Compound & Symmetry & Case & Theory & Remark & Result & experiment \\
\hline
AgSc(SO4)2 & C2/m & (001) surface, ending in half a plane of Ag over O, from the bulk band edges & DFT-HSE06 & - & surface ionization energy 7.11 eV & - \\
ScAl3N4(010) on an Ag(111) substrate & - & - & r²SCAN+rVV10 & this method missed its lab check & electronic permittivity of the film along the normal 4.81 & - \\
Ga4 N1 P3 & P3m1, No. 156 & (11-20) slab, 5.5 Å thick film & DFT-PBEsol & - & surface energy 0.68 J/m2 & - \\
Ba3Zn3Al & Cmcm & - & DFT-r2SCAN & - & permittivity at 633 nm (ε1) -7.5; permittivity at 633 nm (ε2) 15 & - \\
C14H10N6S4Zn & P21212, No. 18 & vacancy on the H sublattice (V_{H}), Wyckoff position 4c at (0.22, 0.22, 0.93), chemical potentials set by the host's decomposition phases & r²SCAN+rVV10 with HSE06 band edges & - & formation energy with Fermi level at valence band top (charge +1) 0.94 eV; formation energy with Fermi level at valence band top (charge 0) 1.65 eV; formation energy with Fermi level at valence band top (charge -1) 2.79 eV & - \\
O3 Sc1 Y1 & Pnma, No. 62 & electrons & HSE06 + SOC & - & Seebeck coefficient at 300 K (doping 1e+18 per cm³) -743 μV/K; Seebeck coefficient at 300 K (doping 1e+19 per cm³) -545 μV/K; Seebeck coefficient at 300 K (doping 1e+20 per cm³) -350 μV/K; Seebeck coefficient at 300 K (doping 1e+21 per cm³) -175 μV/K & - \\
ullmannite-type NiSbSe & - & - & DFT-r2SCAN & - & rms displacement along one axis at 0 K (Ni) 0.042 Å; rms displacement along one axis at 0 K (Sb) 0.036 Å; rms displacement along one axis at 0 K (Se) 0.040 Å & - \\
H1 I1 K2 S1 & P21/m, No. 11 & - & r²SCAN+rVV10 & - & quadrupole coupling size (S) 32.5 MHz; highest NQR line (S) 16.2 MHz; field gradient Vzz (I) -1.64 ×10²¹ V/m²; field gradient's asymmetry (I) 0.13; quadrupole coupling size (I) 27.2 MHz; highest NQR line (I) 8.15 MHz & - \\
Ca1 O12 P4 V1 & C2/c, No. 15 & - & r²SCAN+U shifted to the HSE06 gap & - & refractive index at long wavelengths 1.60; electronic permittivity 2.56; refractive index at 589 nm 1.61; birefringence at long wavelengths 0.019; birefringence at 589 nm 0.020; Abbe number 69 & - \\
YGe(001) on a KCl(100) substrate & - & - & r²SCAN+rVV10 & - & shortest distance across 2.79 Å; interface dipole 1.80 eV & - \\
ZnCdSSe & Cm & - & GW (G0W0 from HSE06) & - & theoretical smallest direct gap 2.547 eV & Cd0.5Zn0.5S0.5Se0.5 (wurtzite, P63mc): band gap = 2.43 eV (film, 300 K, optical transmission) \\
Mg1 Pt1 Zn1 & Amm2, No. 38 & - & DFT-r2SCAN & - & energy of formation -0.61 eV/atom & - \\